First-principles data

formula, symmetry, case, measured, functional, remark, result
BaGa2Se4, "Cccm, #66", "Ga on the Se site, Wyckoff position 8k (0.25, 0.25, 0.16)", -, r2SCAN+rVV10 with HSE06 band edges, further charges may be stable, transition level ε(3+/2+) measured from the VBM 0.53 eV; transition level ε(3+/2+) measured down from the CBM 2.28 eV; transition level ε(2+/1+) measured from the VBM 0.55 eV; transition level ε(2+/1+) measured down from the CBM 2.26 eV; transition level ε(1+/0) measured from the VBM 1.85 eV; transition level ε(1+/0) measured down from the CBM 0.96 eV
RbAuPuS3, "Cmcm, #63", -, -, r2SCAN+rVV10, -, calculated Eg^dir 0.60 eV; calculated band gap with SOC 0.24 eV
Sc2ZrCoCu2Al3, "Amm2, #38", -, -, DFT-r2SCAN, -, elastic modulus c44 46.0 GPa; elastic modulus c55 79.7 GPa; elastic modulus c66 78.1 GPa
FrCeZnTe3, "Cmcm, #63", -, -, r2SCAN+rVV10, -, magnetic moment per atom 0.00 Bohr magnetons per atom
Cr2InB, "P63/mmc, #194", -, -, DFT-PBEsol, -, magnetic moment per atom 0.16 Bohr magnetons per atom
ErNiGe3, "Cmmm, #65", -, -, DFT-r2SCAN, -, worst-axis ρ0λ 51.7 ×10⁻¹⁶ Ω m²
Cu2CdI3Br, "Cm, #8", -, -, r2SCAN+rVV10, -, energy separation ΔE to the next valence band 0.00 eV
Ti2Rh3(001), "I4/mmm, #139", 22.4 Å thick, -, DFT (LDA), doubtful: it includes the strain energy of another functional's geometry, surface energy σ 1.98 J m-2
Sc3GaN, "Pm-3m, #221", -, -, DFT (LDA), -, lowest zone-center optical phonon frequency (negative if imaginary) 152.9 cm^-1
Sc0.969Al0.031N, "Fm-3m, #225", random alloy, -, DFT-HSE06, -, calculated Eg 0.97 eV
Nb2Ni2Sn, Cmmm, -, -, DFT-r2SCAN, -, reflectance at a wavelength of 450 nm 55 %; reflectance at a wavelength of 550 nm 55 %; reflectance at a wavelength of 633 nm 56 %; reflectance at a wavelength of 650 nm 56 %
rock-salt LaTe, Fm-3m, -, bulk modulus 55 GPa, DFT (LDA), -, B0 66 GPa
CoZn2, "Cmcm, #63", -, -, DFT-r2SCAN, -, worst-axis ρ0λ 38.4 ×10⁻¹⁶ Ω m²
Na2AlF5, Cmcm, -, -, DFT-r2SCAN, -, formation energy per atom -3.44 eV per atom
Tl2HgNp3O12, "C2/m, #12", -, -, DFT-r2SCAN, -, spin contribution to the total magnetic moment with SOC 0.95 μB per formula unit
cubic SrMn7O12, -, -, -, r2SCAN+U, -, log-log slope of magnetic moment versus volume 0.36; bulk modulus under hydrostatic loading 196 GPa